Computed values

At the r2SCAN+U and HSE06 level, MnP2O6 (C2/c) shows a highest LO frequency of the IR-active modes of 1360 cm^-1.
According to r2SCAN meta-GGA, ScHf2Al2 (P4/mbm, #127) has a bulk modulus (K) of 106 GPa.
At the r2SCAN meta-GGA level, Mg6HfS8 (Fm-3m) shows a conduction-band density-of-states effective mass of 4.5 m0, an effective density of states at the conduction band edge at 300 K of 2.4e+20 per cm³, an energy offset of the second conduction band from the first of 0.00 eV, a hole mass of 1.2 m0, a mdh* of 4.4 m0 and a valence band effective density of states Nv at 300 K of 2.3e+20 per cm³.
At the r2SCAN+rVV10 with HSE06 band edges level, a silver monovacancy (V_Ag) in AgCdAlTe3 (Cm, #8) shows an acceptor ionization energy (1-/0) of 0.08 eV and a trap depth Ec − Et (1-/0) of 1.24 eV.
At the SevenNet-0 (machine-learned potential) level, La4Al2O (I4/mmm, #139) shows a bulk modulus B of 57 GPa.
At the DFT (PBEsol) level, Ti3Bi (Pm-3n, #223) shows a N(E) within ~0.2 eV of EF of 1.773 states/eV per atom, an elastic stiffness constant C11 of 201.9 GPa, an elastic stiffness constant C12 of 76.25 GPa and an elastic stiffness constant C44 of -8.73 GPa.
At the r2SCAN+rVV10 level, Ta2Se9 (C2/c, #15) shows a mh at 14° to the (100) plane normal of 1.3 m0, a hole effective mass mh* at 14° from [001] of 5.6 m0 and a hole effective mass along b of 6.9 m0.
According to HSE06 hybrid DFT, the (110) surface of La11Y5O24 (C2) (ending in LaO2 over La3O4, from the bulk band edges) has a VBM depth below vacuum of 4.79 eV.
At the r2SCAN with HSE06 band edges level, S vacancy in Mg3HgS4 (P-43m) (remark: further charges may be stable) shows a trap level Et − Ev (0/2+) of 1.46 eV and a trap depth Ec − Et (0/2+) of 1.52 eV.
According to HSE06 hybrid DFT, interstitial nitrogen (N_i) in non-crystalline O0.625Al0.25Hf0.125 (remark: this method failed its lab check; a learned potential made the glass) has a standard deviation of the (0/-3) charge transition level above the VBM across sites of 0.25 eV.
At the r2SCAN+U level, Na2VO2F (C2/m) (remark: the magnetic order is undecided) shows a magnetization M of 0.00 μB/atom.
According to r2SCAN meta-GGA, PdGe2O6 (P42/mnm, #136) (temperature: 300, grain: 20) has a c-axis phonon thermal conductivity κph at T = 300 K (Boltzmann transport equation, r²SCAN meta-GGA) of 51.73 W/m-K.
According to r2SCAN meta-GGA, the (100) surface of W3NiB3 (Cmcm) (ending in W3NiB3 over W3NiB3) has an electron work function of 4.63 eV.
According to MACE-MPA-0 (machine-learned potential), wurtzite ZnO (P63mc) (remark: without LO-TO splitting) has a highest Γ-point phonon frequency of 504 cm^-1. Experimentally, it has a highest zone-centre phonon of 552 cm⁻¹ (the silent B1 mode, at 10 K, by inelastic neutron scattering, on a single crystal).
According to r2SCAN meta-GGA, Sn5Sb (P6/mmm) has a principal component of the electric field gradient at the antimony site of -11.2 ×10²¹ V/m², a ηQ(Sb) of 0.00, an absolute value of the nuclear quadrupole coupling constant of antimony of 146 MHz and a position of the highest-frequency peak in the antimony NQR spectrum of 43.9 MHz.
According to r2SCAN+rVV10, RbNaTeO3 (P21/c, #14) has a ΔHf of -1.65 eV per atom.
According to SOGGA11, In4AlGaN6 (Pm, #6) has a harmonic mean of the directional hole effective masses of 0.181 m0, a Hill-averaged shear modulus GH of 58.63 GPa, an isotropic Young's modulus in the Voigt–Reuss–Hill (VRH) scheme of 155.4 GPa, a νH of 0.326, an empirical-model Hv of 8.853 GPa and a longitudinal sound velocity vl (polycrystalline) of 5.977 km/s.
At the r2SCAN meta-GGA level, NiRh4Ga5 (P4/mmm) shows an elastic stiffness constant C11 of 270 GPa, an elastic stiffness constant C12 of 153 GPa, an elastic stiffness constant C13 of 184 GPa, an elastic stiffness constant C33 of 247 GPa, an elastic stiffness constant C44 of 83.6 GPa and an elastic stiffness constant C66 of 84.6 GPa.
At the r2SCAN with HSE06 band edges level, a sulfur monovacancy (V_S) in B3 magnesium monosulfide (in the growth that favours it most) shows a defect formation energy ΔHD,q (q = +2, EF = EV) of -3.17 eV, a defect formation energy ΔHD,q (q = +1, EF = EV) of -0.94 eV, a defect formation energy ΔHD,q (q = 0, EF = EV) of 1.54 eV, a defect formation energy ΔHD,q (q = -1, EF = EV) of 6.12 eV and a defect formation energy ΔHD,q (q = -2, EF = EV) of 11.50 eV.
According to r2SCAN meta-GGA, ZrTaMoIr (F-43m, #216) has an ε′(633 nm) of 10 and an imaginary part of the dielectric constant at a wavelength of 633 nm of 29.
At the HSEsol level, Ca2ScBiO6 (Fm-3m, #225) shows a volume per atom of 13.2 Å³/atom.
At the r2SCAN with HSE06 band edges level, potassium at the barium position (K_Ba) in BaMgO2 (Cmcm, #63) (remark: further charges may be stable) shows a PL band width W(300 K) for electron capture by the 0 state of 0.54 eV.
At the MACE-MPA-0 (machine-learned potential) level, NbV3Mo2Si2 (Pmm2, #25) shows a volume per atom of 14.4 Å³/atom.
At the DFT (PBEsol) level, KZrF5 (Immm, #71) (-1.5% biaxial strain in the (001) plane, other dimensions held) shows an εs of 8.1.